Calculated properties

GGA-PBE run on YMg2Ni [No. 63] finished: formation energy = -0.2 eV/atom
HSE06 hybrid DFT run on CsBeI3 [No. 71] finished: calculated band gap = 5.0 eV
GGA-PBEsol run on cadmium monosulfide (CdS) [No. 36] finished: shear modulus (Hill average) = 17.10 GPa, Young's modulus (Hill average) = 46.95 GPa, Poisson's ratio (Hill average) = 0.373, longitudinal speed of sound in a polycrystal = 4.180 km/s, transverse speed of sound in a polycrystal = 1.881 km/s, elastic Debye temperature = 216.5 K [lab value: CdS (P63mc): Young's modulus 45 GPa, transverse speed of sound 1.8 km/s (300 K), Debye temperature 219 K; CdS (hexagonal, P63mc): shear modulus 15 GPa (293 K, polycrystal average from single-crystal data), Poisson's ratio 0.38 (polycrystal, 293 K); CdS (wurtzite, P63mc): longitudinal speed of sound 4.24 km/s]
r²SCAN+U run on trinickel tellurate (Ni3TeO6) [No. 1] finished: formation energy = -1.2 eV/atom [lab value: Ni3TeO6 (R3): formation enthalpy -1265 kJ/mol (powder, 298 K, transpiration vapour pressure)]
r2SCAN meta-GGA run on SnB6O4N4 [No. 1] finished: density = 3.12 g/cm³, energy above competing phases = 55 meV/atom, cohesive energy = 6.45 eV/atom
r2SCAN meta-GGA run on Lu2H2TeSe [No. 26] finished: magnetic moment = 0.0 μB/atom
r²SCAN+U run on CaMnO2 [No. 227] finished: volume = 12 Å³/atom
r2SCAN meta-GGA run on delta-hafnium(III) nitride, uniaxial strain ∥ [110]: +1.6% finished: density of states within about 0.2 eV of the Fermi level = 0.298 states/eV per atom, mean Fermi velocity = 11.02 10⁵ m/s, Drude plasma energy (mean over directions) = 9.258 eV, resistivity times mean free path, ρλ (mean over directions) = 6.622 10⁻¹⁶ Ω m², energy relative to the unstrained cell = 3.426 meV/atom, uniaxial stress, positive in tension = 5.730 GPa [lab value: HfN (Fm-3m): plasma energy 8.09 eV (film, 295 K, Drude-Lorentz fit to published optical spectra)]
r²SCAN+U+rVV10 run on W2NCl8 [P-1] (remark: the magnetic order is undecided) finished: largest atomic moment = 0.26 μB, magnetisation = 0.04 T, lead of parallel spins over the best other order = 0.0 meV per magnetic atom
r²SCAN+rVV10 run on PdReCl6 [No. 148] finished: density = 4.63 g/cm³, energy above competing phases = 97 meV/atom, cohesive energy = 3.27 eV/atom
r2SCAN meta-GGA run on CeCo4P2 [No. 65] finished: volume = 14 Å³/atom
r2SCAN meta-GGA run on Rb9V2P4F5 [No. 67] finished: density = 3.19 g/cm³, energy above competing phases = 29 meV/atom, cohesive energy = 3.41 eV/atom, states at Fermi level = 0.03 per eV per atom